Simulation summary

AlB3P3As (space group Pm) by SG4 -> bulk modulus B 132 GPa
ScAl2 (space group P63/mmc) by r²SCAN -> bulk modulus B 95 GPa
YTeBr (space group Pmmn), +2% biaxial strain in the (001) plane by rVV10 -> cell volume per atom 36.1 Å3/atom
Cd0.0625Mg0.9375S/Ge0.9375Sn0.0625 on Ge0.9375Sn0.0625(110) by HSE06 + SOC (remark: this method failed a lab check: barrier for electrons) -> conduction-band offset (Ge0.9375Sn0.0625 minus Cd0.0625Mg0.9375S) -0.537 eV
VSc3O6 (space group R-3) by Meep, on r2SCAN+U with the gap of HSE06 -> wire-grid polarisation extinction ratio for 193 nm light 5.2 dB, TM transmittance of the wire-grid polarizer at 193 nm 66 %
AgSbO3 (space group C2/m) by r2SCAN shifted to the HSE06 gap -> RI at 589 nm (vibration direction 44° from a) 2.05, RI at 589 nm (along b) 2.06, refractive index at 589 nm at 20° to the c axis 2.08
CoMgSi2O6 (space group C2/c) by HSE -> maximum magnitude of the atomic-sphere moment μ(Co) 2.63 μ_B
SnPd2La (space group Pnma) by r²SCAN -> volume-normalized absorption cross section of a small nanosphere in water (400–700 nm) 17 μm²/μm³, volume-normalized absorption cross section of a small nanosphere in water (700–1350 nm) 4.4 μm²/μm³
LuCu5 (space group F-43m), (100) surface, ending in half a plane of Cu over Cu by r²SCAN -> vacuum work function 4.25 eV
AcIClF (space group R3m) by r2SCAN+rVV10 -> effective mass of electrons in the (001) plane 0.62 m_e, conduction-band effective mass along c 1.2 m_e
Sn2In4Ag2Au3Cu (space group Pmm2) by HSE (remark: doubtful: it includes the strain energy of another functional's geometry) -> formation energy -0.09 eV/atom
ABW-type AlRbSiO4, point defect V_Rb by DD-RSH-CAM (remark: further charges may be stable) -> transition level ε(0/−1) measured from the VBM 2.45 eV, transition level ε(0/−1) measured down from the CBM 6.74 eV
hexagonal Pd2Si by HSE06+D3 -> cell volume per atom 13.4 Å3/atom [experimental value: volume = 13.94 Å³/atom (diffraction)]
Au2FeSc3 (space group P4/mmm) by r²SCAN -> DOS at the Fermi level (SOC included) 0.75 per eV per atom
RaN3F (space group P4/nmm) by HSE -> calculated VBM–CBM gap 5.55 eV
La3AlSn (space group C2/m) by r²SCAN -> mean Bader atomic volume of lanthanum 30.4 Å3, mean Bader atomic volume of aluminum 31.1 Å3, mean Bader atomic volume of tin 43.0 Å3
CoFeMn14 (space group P4/mmm) by r²SCAN -> density of electronic states at εF 0.62 per eV per atom
RbKCu2C4 (space group P-4m2) by GGA-PBEsol (remark: doubtful) -> hole conductivity effective mass (directional harmonic mean) 1.107 m_e
Ca2SnO4 (space group Pbam), +3% biaxial strain in the (001) plane by rigid-ion Morse (force field) -> elastic strain energy 17.69 meV atom⁻¹, direction-averaged in-plane stress σip (positive for tension) 6.869 GPa
Cu (space group Fm-3m) by r2SCAN+D4 -> magnetic moment 0.00 μB/atom
NpCdO4 (space group C2/m) by r²SCAN (remark: the magnetic order is undecided) -> largest atom-resolved magnetic moment 0.97 μ_B, magnetization 0.15 T
TiZr3O4S4 (space group P4mm) by HSE -> cell volume per atom 13.1 Å3/atom
Co2Ni2Te5 (space group P-1) by r²SCAN -> cell volume per atom 20.1 Å3/atom
InAu3Sb2 (space group Cmcm) by r²SCAN -> first-shell In bond distance (max.) 2.887 angstrom
Sr3AlAs3 (space group Cmce), Si on Al's site, in the growth that favours it most by r2SCAN+rVV10 with HSE06 band edges (remark: further charges may be stable) -> energy of formation for net charge +1 with the electron chemical potential at the VBM -0.37 eV
SnSb4Te7 (space group P-3m1), absolute temperature 300 K by r2SCAN+rVV10 -> median free path ℓ of the phonons that carry heat 9.0 nm, median vg of heat-carrying phonons 1.3 km/s, median lifetime of heat-carrying phonons 6.9 ps
La2ZnCrO6 (space group P-1) by r2SCAN+U -> bulk modulus B 171 GPa
AlAuSc (space group Pnma) by r²SCAN -> real part of the dielectric constant at a wavelength of 633 nm 0.22, ε2 at 633 nm 18
Y7ThN8 (space group Fm-3m) by r²SCAN -> modulus of rigidity (G) 120 GPa, E-modulus 292 GPa
MnAgAs2O7 (space group C2) by r2SCAN+U -> mean Bader charge on silver atoms 0.81 e, mean Bader charge on manganese atoms 1.92 e, mean Bader charge on arsenic atoms 2.83 e, mean Bader charge on oxygen atoms -1.20 e
PdNbHf2 (space group P4/mmm) by r²SCAN -> 5d-projected electron count per Hf site in the occupied bands 2.9, occupied Hf 5d band center relative to the Fermi level -1.96 eV, 4d-projected electron count per Nb site in the occupied bands 4.4, occupied Nb 4d band center relative to the Fermi level -1.50 eV, 4d-projected electron count per Pd site in the occupied bands 9.2, occupied Pd 4d band center relative to the Fermi level -3.96 eV
Cu3BeS4 (space group P-43m) by PBEsol+DMFT -> largest long-lived d-shell local moment in the paramagnetic state 0.027 μ_B, maximum instantaneous local moment of a d shell 0.530 μ_B, m*/m_band 1.033